First-principles data

formula  symmetry  system  method  remark  result  measured
Ir1 Sn5 Sr1  P4/mmm, no. 123  -  DFT-r2SCAN  -  colour parameter L* 81; a* 1; color parameter b* -1; metric chroma C*ab 1  -
In1 Na1 Te2  I4/mcm, no. 140  -  DFT-HSE06  -  computed smallest direct gap 1.53 eV; bandgap calculated with spin–orbit coupling (SOC) 1.23 eV; computed smallest direct gap including spin–orbit coupling (SOC) 1.52 eV  -
B6 Rh8 Sr3  Fmmm, no. 69  -  DFT-r2SCAN  -  plasma energy 3.27 eV; r.m.s. Fermi speed 4.60 ×10⁵ m/s; bulk resistivity × electron mean free path 22.2 ×10⁻¹⁶ Ω m²; minimum plasma frequency 3.12 eV; ħω_p (max) 3.43 eV; product of resistivity and electron mean free path along the most favourable axis 20.9 ×10⁻¹⁶ Ω m²  -
In3 La2 Ni4  Cmce, no. 64  -  DFT-r2SCAN  -  plasma energy 2.86 eV; r.m.s. Fermi speed 3.04 ×10⁵ m/s; bulk resistivity × electron mean free path 19.9 ×10⁻¹⁶ Ω m²; minimum plasma frequency 2.17 eV; ħω_p (max) 3.20 eV; product of resistivity and electron mean free path along the most favourable axis 16.5 ×10⁻¹⁶ Ω m²  -
As1 Cd1 In1 S1  R3m, no. 160  -  DFT-HSE06  -  ion-clamped dielectric constant 7.85; index of refraction (n) 2.80; birefringence 0.175; reflectivity below the band gap 0.225; αe 17.7 Å³ per formula unit  -
Co1 Ta1 Y1  P4/nmm, no. 129  -  DFT-r2SCAN  -  bandgap calculated with spin–orbit coupling (SOC) 0.00 eV  -
Cr2 Ga1 O7 Sr2 Y1  Ima2, no. 46  -  r2SCAN+U  -  K0 111 GPa  -
Al1 Ga1 O3  Pna2_1, no. 33  -  DFT-r2SCAN  -  largest longitudinal piezoelectric stress constant 0.61 C/m2; maximum longitudinal piezoelectric strain coefficient 3.1 pC/N; highest shear-mode piezoelectric charge coefficient 6.3 pC/N; magnitude of the piezoelectric charge constant under hydrostatic pressure 0.9 pC/N; maximum longitudinal piezoelectric voltage coefficient 25.8 mV m/N; largest squared thickness coupling factor 1.0 %  -
theta-Al2O3  -  (Hf_Al–Hf_Al) defect complex  DFT-HSE06  the host may rearrange around Hf_Al–Hf_Al(-1)  defect magnetic moment μ in the q = -1 state 1 μB  -
ordered MgSn0.5Ge0.5P2  I-4, no. 82  Mg_Sn center  DFT-HSE06  -  (-1/-2) double acceptor level above the valence band 0.73 eV; (-1/-2) double acceptor level below the conduction band 1.54 eV  -
Si  -  (Sn_Si–Ni_i) defect complex  DFT-HSE06  Sn_Si–Ni_i(0) is lower with its parts further apart  (+1/0) donor level above the valence band 0.13 eV; donor ionization energy (+1/0) 1.01 eV  -
GaV2O6  Cm  -  r2SCAN+U  -  number of 2p electrons per oxygen atom in filled states 4.8; occupied O 2p band centre relative to the VBM -4.43 eV  -
Au1 K1 Se1  Cmcm, no. 63  (0 1 0) surface plane, 16.3 Å thin film  DFT-PBEsol  -  surface electron affinity (EA) 2.62 eV  -
Ba4 Bi3 Li1 O12  Im-3m, no. 229  [111] axis strained uniaxially by -1%  MS0  -  computed Eg 1.16 eV  -
1T-HfSe2  -  Nb_Hf center  r2SCAN+rVV10 with HSE06 band edges  -  N_unpaired (q = +1) 0.00; N_unpaired (q = 0) 1; N_unpaired (q = -1) 2  -
tetragonal CdGeAs2(100)/tetragonal AlInAs2(001) [zincblende (100)] heterointerface, coincidence cell 4  -  -  r2SCAN+rVV10  not checked against measurements  valence band discontinuity ΔEv (positive if higher in the film) 0.22 eV; conduction band discontinuity ΔEc (positive if higher in the film) -0.79 eV  -
Co1 O3 Sr1  C222_1, no. 20  -  r2SCAN+U  -  splitting between the top valence band and the next same-spin band 0.01 eV  -
Cu2SiS3  Cmc21  interstitial S  r2SCAN with HSE06 band edges  further charges may be stable  emission FWHM at room temperature for hole capture in charge state -2 0.24 eV  -
Hf2 Hg1 Si1 Ta2  F222, no. 22  -  DFT-r2SCAN  -  magnetization M 0.00 Bohr magnetons per atom  -
Hf1 Sb2  Pnnm, no. 58  -  MACE-MPA-0 (machine-learned potential)  -  mean atomic volume 24.0 Å³/atom  volume 24.00 Å³/atom (diffraction)
B2 Ca1 O6 Th1  R-3, no. 148  -  DFT-r2SCAN  -  E_f -3.26 eV atom⁻¹  -
spinel MgSc2Se4  Fd-3m, no. 227  -  DFT-r2SCAN  -  modulus of rigidity 23 GPa; Young modulus 63 GPa  -
As4 Ga1 Ge1 In1 Zn1  Pc, no. 7  (1 0 0) surface plane  DFT-r2SCAN  may be polar  surface energy γ 0.66 J/m^2  -
rhombohedral Ca3SiO5  -  C_O center, 9b lattice site, (x, y, z) = (0.12, 0.88, 0.46), growth limit where this defect forms most easily  r2SCAN with HSE06 band edges  The perfect crystal gains by a distortion that a defect or a carrier set off in another calculation, so it is probably unstable at 0 K, and these numbers are for the undistorted form  ΔEf(q = +1) with the Fermi energy at the VBM 1.51 eV; ΔEf(q = -1) with the Fermi energy at the VBM 6.65 eV; ΔEf(q = -2) with the Fermi energy at the VBM 10.41 eV  -